Calculated properties

| Crystal | Space group | System | Method | Result | measured |
|---|---|---|---|---|---|
| KAg3S2 | P-3m1 | element: K | a learned potential, harmonic, on a structure that the potential relaxed and DFT didn't | upper-to-lower edge frequency ratio of the lowest phonon band gap (machine-learning potential, 1 if no gap) 1.46; ZPE (MLIP) 26.5 meV/atom; vibrational entropy at 298 K from a machine-learning potential 255.6 J/(mol K); K phonon band center (MLIP) 76 cm^-1; one-dimensional root-mean-square displacement of potassium at 298 K (MLIP) 0.206 Å | - |
| ordered Ga$_{0.25}$Al$_{0.75}$AsO$_{4}$ | I$\bar{4}$ | - | r²SCAN, harmonic, at constant volume | molar heat capacity at constant volume at 298 K (harmonic, r²SCAN) 100.8 J/(mol K) | - |
| ordered Ga$_{0.75}$Al$_{0.25}$As | R3m | - | PET-OMAD-S (machine-learned potential) | third-law entropy at 298.15 K 64.28 J/(mol K) | - |
| alpha-Ti | - | - | DFT-PBEsol | min. optical phonon freq. at Γ (imag. as negative) 126.9 cm^-1; coefficient of linear expansion at room temperature averaged over the three principal axes 7.415 ppm/°C; mean Gruneisen parameter ⟨γ⟩ (300 K) 1.102; isobaric heat capacity at room temperature 24.30 J/(mol K); third-law entropy at 298.15 K 31.72 J/(mol K) | linear thermal expansion coefficient = 8.2 10⁻⁶/K (α (hcp), 273 to 373 K), Grüneisen parameter = 1.2 (hcp, 293 K), heat capacity = 24.8 J/(mol K) (298 K, commercially pure, grade 2), standard entropy = 30.6 J/(mol K) (298 K) |
| ZrCu$_{2}$Be$_{3}$ | P6/mmm | - | r²SCAN, harmonic, at constant volume | molar heat capacity at constant volume at 298 K (harmonic, r²SCAN) 121.8 J/(mol K) | - |
| Ag | Fm-3m | - | DFT-PBEsol | coefficient of linear expansion at room temperature averaged over the three principal axes 16.66 ppm/°C; mean Gruneisen parameter ⟨γ⟩ (300 K) 2.447; isobaric heat capacity at room temperature 25.31 J/(mol K); third-law entropy at 298.15 K 41.19 J/(mol K) | linear thermal expansion coefficient = 19.2 10⁻⁶/K (fcc), Grüneisen parameter = 2.47 (at normal volume (V/V0 = 1)), heat capacity = 25.2 J/(mol K) (298 K), standard entropy = 43 J/(mol K) (cubic, 298 K) |
| rock-salt HfN | Fm-3m | - | DFT-PBEsol | coefficient of linear expansion at room temperature averaged over the three principal axes 6.042 ppm/°C; mean Gruneisen parameter ⟨γ⟩ (300 K) 1.832; isobaric heat capacity at room temperature 40.02 J/(mol K); third-law entropy at 298.15 K 44.08 J/(mol K) | linear thermal expansion coefficient = 6.9 10⁻⁶/K (cubic B1, 273 to 1273 K), heat capacity = 40.4 J/(mol K), standard entropy = 45.66 J/(mol K) (298 K) |
| hexagonal CdS | - | at 3 GPa | PET-OMAD-S (machine-learned potential) | min. optical phonon freq. at Γ (imag. as negative) 33.65 cm^-1; coefficient of linear expansion at room temperature averaged over the three principal axes 0.846 ppm/°C; mean Gruneisen parameter ⟨γ⟩ (300 K) 0.116; isobaric heat capacity at room temperature 45.86 J/(mol K); third-law entropy at 298.15 K 72.52 J/(mol K) | CdS (P63mc) at ambient pressure: Grüneisen parameter = 0.61 (298 K), heat capacity = 47.6 J/(mol K) (300 K), standard entropy = 69 J/(mol K) (298 K); CdS (wurtzite, P63mc) at ambient pressure: linear thermal expansion coefficient = 4 10⁻⁶/K |
| marcasite FeTe$_{2}$ | Pnnm | element: Te | r²SCAN+rVV10, harmonic | r2SCAN first phonon gap ω$_{top}$/ω$_{bottom}$ (no gap = 1) 1.17; zero-point energy E$_{ZP}$ from r2SCAN phonons 33.5 meV/atom; DFT (r2SCAN) vibrational entropy at T = 298 K 93.6 J/(mol K); tellurium phonon band centre ω$_{av}$ (r2SCAN) 147 cm^-1; r²SCAN average force constant of tellurium 177 N/m; RMS displacement of Te along one axis at 0 K (r2SCAN) 0.0316 Å | standard entropy = 100.2 J/(mol K) (298.15 K, calorimetry) |
| CuS2 | Pnnm | element: Cu | a learned potential, harmonic, at constant volume, on a structure that the potential relaxed and DFT didn't | MLIP harmonic C$_{V}$(298 K) 67.5 J/(mol K) | - |
| Ag$_{4}$BaTe$_{3}$ | P4/mmm | element: Ba | PET-MAD, harmonic (on a structure that the potential relaxed and DFT didn't) | upper-to-lower edge frequency ratio of the lowest phonon band gap (machine-learning potential, 1 if no gap) 1; ZPE (MLIP) 13.9 meV/atom; vibrational entropy at 298 K from a machine-learning potential 427.2 J/(mol K); MLIP harmonic C$_{V}$(298 K) 196.8 J/(mol K); Ba phonon band center (MLIP) 67 cm^-1; one-dimensional root-mean-square displacement of barium at 298 K (MLIP) 0.137 Å | - |
| elpasolite Cs$_{2}$NaScF$_{6}$ | - | - | DFT-PBEsol | min. optical phonon freq. at Γ (imag. as negative) 74.37 cm^-1; coefficient of linear expansion at room temperature averaged over the three principal axes 30.47 ppm/°C; mean Gruneisen parameter ⟨γ⟩ (300 K) 1.649; isobaric heat capacity at room temperature 235.8 J/(mol K); third-law entropy at 298.15 K 319.7 J/(mol K) | - |
| MnPaF6 | Fm-3m | temperature: 300 | PET-OMat, anharmonic (SCPH), at 300 K (on a structure that the potential relaxed and DFT didn't) | SCPH atomic volume at room temperature using a machine learning interatomic potential 20.44 Å³ per atom; SCPH vibrational entropy S$_{vib}$ at room temperature (MLIP) 252.0 J/(mol K) | - |
| ordered YThSb$_{0.5}$As$_{1.5}$ | R$\bar{3}$m | - | PBEsol, quasi-harmonic to first order, at constant pressure | heat capacity at constant pressure at 300 K by PBEsol 98.4 J/(mol K) | - |
| Sm$_{3}$Er$_{3}$Tl$_{2}$ | Im$\bar{3}$m | - | PBEsol, quasi-harmonic to first order, at constant pressure, with the electrons' part, if any | heat capacity at constant pressure at 300 K by PBEsol 208.0 J/(mol K) | - |
| CsNi$_{2}$S$_{2}$ | I4/mmm | double counting: fixed, kelvin: 600 | PBEsol+DMFT at 600 K with a fixed double counting | magnetic-ion character at the poorer band edge in DMFT, set to 0 if gapless or if a wide band determines the gap 0.0 %; electronic heat capacity coefficient by DMFT 26.0 mJ/(mol K²) | - |